DFT results

K2TaNbO6 (space group Fm-3m)
functional: DFT (PBEsol)
average electronic part of the relative permittivity: 5.986
orientationally averaged refractive index in the long-wavelength limit: 2.446
linear birefringence (e-ray index minus o-ray index): 0.000
lab value: KTa0.5Nb0.5O3 (alloy): refractive index = 2.275 (film, at 488 nm)

YScNb2O8 (space group P2)
functional: DFT (PBEsol)
electron band mass: 2.10 m_e

Na6AuSc5O12 (space group C2/m)
functional: DFT (r2SCAN)
formation energy per atom: -2.68 eV atom⁻¹

Pt2GaAl2 (space group P-3m1)
functional: DFT (PBE)
net magnetization: 0.00 μB/atom

B2 ZrPt
functional: DFT (r2SCAN)
atomic volume: 18.7 Å³ per atom
lab value: volume = 18.13 Å³/atom (diffraction)

CuAlCr2Te4 (space group I-4)
functional: r²SCAN+rVV10
net magnetization: 1.00 μB/atom

TaSiC2 (space group P-4m2)
functional: PET-OMAD-S (machine-learned potential)
atomic volume: 12.2 Å³ per atom

NaReO3 (space group Pm-3m)
functional: DFT (r2SCAN)
density: 7.54 g/cm³
energy relative to competing phases: 19 meV per atom
cohesive energy of the solid: 5.28 eV atom⁻¹
D(EF): 0.30 per eV per atom

ordered YSc0.5Ga0.5N2 (space group R-3m)
functional: DFT (LDA)
directional harmonic mean hole mass ⟨1/mh*⟩⁻¹: 0.589 m_e

CoTaO4 (space group I41md)
functional: DFT (r2SCAN)
atomic volume: 10.2 Å³ per atom

CuInI4 (space group I-4)
functional: DFT (PBE)
formation energy per atom: -0.42 eV atom⁻¹

LiCo2Ge (space group Fm-3m)
functional: DFT (r2SCAN)
density: 7.71 g/cm³
energy relative to competing phases: 98 meV per atom
cohesive energy of the solid: 3.80 eV atom⁻¹
D(EF): 0.37 per eV per atom

Br|Si3|H at −2.5% strain with 19.3×10¹² electrons per cm²
functional: DFT (r2SCAN)
ΔEg (Stark): 27 meV
applied gate voltage: 1.62 V
capacitance-equivalent SiO₂ thickness: 1.41 nm

LiIr2Zn (space group P-3m1), face: (0 0 1)
functional: r²SCAN, with faces that PET-OMat relaxed and DFT didn't
E_form (5 nm NP, MLFF-only slab relaxation): -0.046 eV atom⁻¹

ordered Sc0.75Al0.25N (space group I4/mmm)
functional: DFT (PBEsol)
elastic constant C33: 431.8 GPa
elastic constant C44: 180.8 GPa
Poisson's ratio (Voigt–Reuss–Hill average): 0.198
longitudinal sound speed in the polycrystalline material: 10.13 km s⁻¹
transverse sound velocity vt of the polycrystalline aggregate: 6.219 km s⁻¹
Debye temperature from elastic constants: 932.1 K

ordered Mg0.75Hg0.25Se (space group P-43m)
functional: PET-OMat-S+D3(BJ) (machine-learned potential)
lowest zone-center optical phonon frequency (negative if imaginary): 33.10 cm-1
average lattice thermal conductivity at room temperature: 2.318 W/mK
κl,avg (300 K, no isotope scattering): 2.368 W/mK

Lu (space group P63/mmc)
functional: DFT (PBEsol)
resistivity–mean free path product in the basal plane: 13.50 10⁻¹⁶ Ω m²
bulk resistivity × MFP, c direction: 5.842 10⁻¹⁶ Ω m²

AlB2-type YB2, at 6 GPa
functional: BLYP
atomic volume: 12.0 Å³ per atom
lab value: YB2 (P6/mmm) at ambient pressure: volume = 11.98 Å³/atom (diffraction)

Ca2SnTe2I2 (space group R-3m)
functional: DFT (PBE)
density: 4.30 g/cm³
energy relative to competing phases: 24 meV per atom
cohesive energy of the solid: 3.30 eV atom⁻¹

CaCuP (space group P63/mmc)
functional: DFT (r2SCAN)
formation energy per atom: -1.00 eV atom⁻¹

CaHBr (space group P4/nmm)
functional: rev-vdW-DF2
net magnetization: 0.00 μB/atom

2H-Ag, uniaxial strain ∥ [1-100]: +1%
functional: revPBE
lowest zone-center optical phonon frequency (negative if imaginary): 64.88 cm-1

VSbO4 (space group Cc)
functional: r²SCAN+rVV10
density: 5.36 g/cm³
energy relative to competing phases: 42 meV per atom
cohesive energy of the solid: 5.29 eV atom⁻¹
lab value: VSbO4 (P42/mnm): density = 5980 kg/m³, or 5.98 g/cm³

ordered Mg0.5Zn0.5S0.5Se0.5 (space group Pmm2), (010)-plane biaxial strain: +0.8%
functional: PW91
directional harmonic mean hole mass ⟨1/mh*⟩⁻¹: 0.420 m_e
E(ε) − E(0): 0.889 meV per atom
mean biaxial stress (tension positive): 0.717 GPa

(111)-oriented cubic ZrO surface
functional: DFT (PBE)
work function φ: 4.04 eV

YPtAl (space group P-62m)
functional: DFT (r2SCAN)
density: 8.76 g/cm³
energy relative to competing phases: 33 meV per atom
cohesive energy of the solid: 5.67 eV atom⁻¹
D(EF): 0.65 per eV per atom

hexagonal GaN, (0001)-plane biaxial strain: -0.75%
functional: DFT (PBEsol)
lowest zone-center optical phonon frequency (negative if imaginary): 135.2 cm-1
average lattice thermal conductivity at room temperature: 244.7 W/mK
κph(300 K) perpendicular to the c axis: 244.5 W/mK
phonon thermal conductivity along the c-axis at room temperature: 245.1 W/mK
κl,avg (300 K, no isotope scattering): 331.2 W/mK
lab value: GaN (P63mc): thermal conductivity = 2 W/(cm K) (single crystal, 1e+18 carriers per cm³, in the basal plane, 298 K, n-type, laser flash), thermal conductivity = 2 W/(cm K) (single crystal, 1e+18 carriers per cm³, along c, 298 K, n-type, laser flash); unstrained GaN (P63mc): thermal conductivity = 2.3 W/(cm K) (bulk)

B1 PbSe, at 4 GPa
functional: DFT (r2SCAN)
lattice parameter a: 6.042 Å
density: 8.616 g/cm³
average distance from each atom to its closest neighbor: 3.021 Å
shortest Pb–neighbor distance in the first coordination shell: 3.021 Å
maximum first-shell bond length around lead: 3.021 Å
change in cell volume: -6.477 %
lab value: PbSe (NaCl type, Fm-3m) at ambient pressure: a = 6.127 Å (300 K); PbSe (clausthalite, Fm-3m) at ambient pressure: density = 8.269 g/cm³ (X-ray)

TiCo3, (111)-oriented slab, thickness ~8 Å, Pt replacing the outermost Co atoms
functional: DFT (r2SCAN)
work function φ: 5.29 eV

ZnMoN2 (space group P63mc)
functional: DFT (r2SCAN)
formation energy per atom: -0.42 eV atom⁻¹

ordered Sn0.5Ge0.5S0.75Te0.25 (space group Pm), nanosheet, 1 layer thick
functional: HSE06@PBE
calculated Eg^dir: 1.291 eV

Ac4PtTl12 (space group Im-3m)
functional: DFT (r2SCAN)
atomic volume: 29.5 Å³ per atom